Calculated properties

Crystal & Symmetry & Case & Theory & V/N [A^3/atom] & expt. \\
\hline
KLa2Cl5 & I4/mcm & - & r2SCAN & 27.5 & - \\
matlockite-type CaFCl & - & +3% isotropic strain within the (001) plane & r2SCAN & 17.5 & unstrained CaFCl (P4/nmm): volume 17.23 Å³/atom (diffraction) \\
FeCoNi & P3m1 & - & PBEsol & 10.6 & - \\
ordered AlAs$_{0.25}$P$_{0.75}$ & P-43m & - & PBEsol & 21.0 & - \\
ScIrIn & Pnma & no spin & r2SCAN & 19.4 & - \\
ordered In$_{0.5}$Ga$_{0.5}$N & P-4m2 & - & PET-OMat-S (machine-learned potential) & 13.8 & - \\
Pt$_{7}$Li & Fm-3m & - & PET-OMAD-S (machine-learned potential) & 14.5 & volume 14.41 Å³/atom (diffraction) \\
TiIn$_{2}$ & P4/mmm & - & SevenNet-l3i5 (machine-learned potential) & 24.6 & - \\
silver(I) selenide (Ag$_{2}$Se) & P4$_{2}$/m & - & r2SCAN & 24.6 & Ag2Se (P212121): volume 19.80 Å³/atom (diffraction) \\
BaI$_{9}$ & Cm & - & PBE & 142.8 & - \\
D019 Ti3In & P63/mmc & - & r2SCAN & 18.0 & - \\
LaRhP & I4$_{1}$md & - & r2SCAN & 20.5 & - \\
B$_{2}$AsSb & P-4m2 & +1% isotropic strain within the (100) plane & rev-vdW-DF2 & 16.3 & - \\
ordered GaSb$_{0.5}$As$_{0.5}$ & P-4m2 & - & PET-OMat-S (machine-learned potential) & 26.8 & - \\
Ca$_{2}$Mn$_{3}$Sb$_{2}$O$_{12}$ & R-3 & - & r2SCAN & 11.6 & - \\
NaNiIO6 & P312 & - & r²SCAN+U & 12.2 & - \\